At the r2SCAN+U level, AgCuPtO₄ (Imma) shows a distance to the convex hull of 25 meV per atom, a total density of states (TDOS) at E_F of 0.30 per eV per atom, a Sommerfeld constant without mass enhancement of 4.90 mJ/(mol K²), a calculated density of 8.39 g cm⁻³ and a DFT+SOC formation energy of -0.615 eV atom⁻¹.
At the r2SCAN+U level, Sr₁₆Fe₁₆O₄₃ (P-1) shows a distance to the convex hull of 41 meV per atom, a total density of states (TDOS) at E_F of 0.02 per eV per atom, a Sommerfeld constant without mass enhancement of 3.8 mJ/(mol K²) and a calculated density of 5.26 g cm⁻³.
At the PBEsol+DMFT level, TiPtZn (P4/nmm) shows a Sommerfeld parameter γ of 4.746 mJ/(mol K²).
At the r²SCAN level, Zr₃Cu₂AuAl₃ (P-62m) shows a distance to the convex hull of 11 meV per atom, a cohesion energy of 4.87 eV atom⁻¹, a total density of states (TDOS) at E_F of 0.30 per eV per atom, a Sommerfeld constant without mass enhancement of 6.39 mJ/(mol K²), a calculated density of 7.27 g cm⁻³ and a DFT+SOC formation energy of -0.549 eV atom⁻¹.
At the r²SCAN level, Co₂Ni₂Pt (C2/m) shows a distance to the convex hull of 37 meV per atom, a cohesion energy of 4.94 eV atom⁻¹, a total density of states (TDOS) at E_F of 0.95 per eV per atom, a Sommerfeld constant without mass enhancement of 11.25 mJ/(mol K²), a calculated density of 12.18 g cm⁻³ and a DFT+SOC formation energy of -0.054 eV atom⁻¹.
At the PET-OMat, harmonic, on a structure that the potential relaxed and DFT didn't level, Cu2HfO4 (I41/a) shows an ω_upper/ω_lower of the lowest phonon gap (MLIP, 1 if none) of 1.27, a zero-point energy from a machine-learned potential of 59.8 meV per atom and a vibrational entropy at 298 K from a machine-learning potential of 145.6 J/(mol K).
At the r²SCAN level, Y₄RhPt₃ (Pmm2) shows a distance to the convex hull of 21 meV per atom, a cohesion energy of 6.08 eV atom⁻¹, a total density of states (TDOS) at E_F of 0.70 per eV per atom, a Sommerfeld constant without mass enhancement of 13.28 mJ/(mol K²), a calculated density of 9.91 g cm⁻³ and a DFT+SOC formation energy of -1.184 eV atom⁻¹.
Measurements on RbI (Fm-3m) find a standard entropy of 28.21 cal/(mol K) (298 K). According to PET-OMAD-S (machine-learned potential), RbI (P6₃/mmc) has an entropy at 298.15 K of 120.34 J/(mol K).
According to r2SCAN+rVV10, a-Hf₀.₈₂La₀.₁₈Ox (remark: a learned potential made the glass) has a vibrational entropy at 300 K of 2.56 k_B per atom and a ZPE of 64.6 meV per atom.
At the r²SCAN level, Sc₃Os₂Al (P4/mmm) shows a distance to the convex hull of 30 meV per atom, a cohesion energy of 5.83 eV atom⁻¹, a total density of states (TDOS) at E_F of 0.45 per eV per atom, a Sommerfeld constant without mass enhancement of 6.30 mJ/(mol K²), a calculated density of 8.60 g cm⁻³ and a DFT+SOC formation energy of -0.495 eV atom⁻¹.
According to r²SCAN, IrAsO₄ (I4₁md) has a distance to the convex hull of 100 meV per atom, a cohesion energy of 4.55 eV atom⁻¹, a total density of states (TDOS) at E_F of 0.28 per eV per atom, a Sommerfeld constant without mass enhancement of 3.90 mJ/(mol K²), a calculated density of 8.93 g cm⁻³ and a DFT+SOC formation energy of -1.006 eV atom⁻¹.
According to r²SCAN, Sc₄BiAs₂ (Cmcm) has a distance to the convex hull of 42 meV per atom, a cohesion energy of 4.61 eV atom⁻¹, a total density of states (TDOS) at E_F of 0.60 per eV per atom, a Sommerfeld constant without mass enhancement of 9.94 mJ/(mol K²), a calculated density of 5.53 g cm⁻³ and a DFT+SOC formation energy of -1.154 eV atom⁻¹.
At the PET-OMat, harmonic, on a structure that the potential relaxed and DFT didn't level, Y₂RuO₅ (C2/m) shows an ω_upper/ω_lower of the lowest phonon gap (MLIP, 1 if none) of 1, a zero-point energy from a machine-learned potential of 60.1 meV per atom and a vibrational entropy at 298 K from a machine-learning potential of 159.2 J/(mol K).
According to r2SCAN+U, TmFe2O4 (C2/m) has a distance to the convex hull of 56 meV per atom, a total density of states (TDOS) at E_F of 0.15 per eV per atom, a Sommerfeld constant without mass enhancement of 2.45 mJ/(mol K²), a calculated density of 6.64 g cm⁻³ and a net magnetic moment excluding 4f moments of 0.00 μB per formula unit.
According to r²SCAN, Mg2NiSn2 (C2/m) has a distance to the convex hull of 81 meV per atom, a cohesion energy of 3.08 eV atom⁻¹, a total density of states (TDOS) at E_F of 0.38 per eV per atom, a Sommerfeld constant without mass enhancement of 4.50 mJ/(mol K²), a calculated density of 5.53 g cm⁻³ and a DFT+SOC formation energy of -0.162 eV atom⁻¹.
According to r²SCAN, Nb₃Mn₃N (I4₁md) has a distance to the convex hull of 0.0 meV per atom, a cohesion energy of 5.31 eV atom⁻¹, a total density of states (TDOS) at E_F of 0.44 per eV per atom, a Sommerfeld constant without mass enhancement of 7.35 mJ/(mol K²) and a calculated density of 7.73 g cm⁻³.
At the PET-OMAD-S (machine-learned potential) level, L21 ZrCu₂In (at 8 GPa) shows a wavenumber of the lowest-lying optical phonon at the Brillouin zone centre (negative if imaginary) of 150.2 cm^-1, a mean linear thermal expansivity at 300 K of 11.14 ppm/K, a Grüneisen parameter at 300 K of 2.008, a heat capacity at 300 K under constant pressure of 96.84 J/(mol K) and an entropy at 298.15 K of 139.40 J/(mol K).
In experiments on CaSO4 (P6222), the heat capacity is 99.6 J/(mol K) (soluble β, 298.15 K). According to a learned potential, harmonic, at constant volume, without any electrons' part, on a structure that the potential relaxed and DFT didn't, CaSO4 (P6222) has a lattice specific heat C_v at 298 K (harmonic phonons, ML potential) of 97.2 J/(mol K).
At the r²SCAN level, Y3Pd2Ag (P4/mmm) shows a distance to the convex hull of 24 meV per atom, a cohesion energy of 4.60 eV atom⁻¹, a total density of states (TDOS) at E_F of 0.62 per eV per atom, a Sommerfeld constant without mass enhancement of 8.76 mJ/(mol K²) and a calculated density of 7.32 g cm⁻³.
According to r²SCAN, Ba₂Pt₃InGa₄ (P-4m2) has a distance to the convex hull of 62 meV per atom, a cohesion energy of 4.25 eV atom⁻¹, a total density of states (TDOS) at E_F of 0.58 per eV per atom, a Sommerfeld constant without mass enhancement of 13.6 mJ/(mol K²), a calculated density of 9.48 g cm⁻³ and a DFT+SOC formation energy of -0.744 eV atom⁻¹.
At the r2SCAN+rVV10 level, orthorhombic Ta₂NiSe₅ shows a distance to the convex hull of 0.0 meV per atom, a cohesion energy of 5.22 eV atom⁻¹, a total density of states (TDOS) at E_F of 0.18 per eV per atom, a Sommerfeld constant without mass enhancement of 3.44 mJ/(mol K²), a calculated density of 7.65 g cm⁻³ and a DFT+SOC formation energy of -0.831 eV atom⁻¹.
Experiment gives Sr2TaN3 (C2/c) a volume of 17.68 Å³/atom (diffraction). According to r²SCAN, Sr₂TaN₃ (C2/c) has a volume V at T = 300 K of 17.98 Å3/atom, a ρ(300 K) of 6.13 g cm⁻³, a static bulk modulus of 75 GPa, a bulk modulus B at 0 K of 73 GPa, a bulk modulus B at 300 K of 70 GPa and a C_p(300 K) of 123.0 J/(mol K).
According to r2SCAN+rVV10, amorphous silicon calcium oxynitride (Si₀.₆₈Ca₀.₃₂O₁.₁₆N₀.₃₄₇) (remark: a learned potential made the glass) has a vibrational entropy at 300 K of 1.83 k_B per atom and a ZPE of 93.9 meV per atom.
According to r²SCAN, Yb₅Si₃C (P6₃/mcm) has a distance to the convex hull of 142 meV per atom, a cohesion energy of 4.01 eV atom⁻¹, a total density of states (TDOS) at E_F of 1.32 per eV per atom, a Sommerfeld constant without mass enhancement of 28.08 mJ/(mol K²), a calculated density of 8.28 g cm⁻³ and a DFT+SOC formation energy of -0.538 eV atom⁻¹.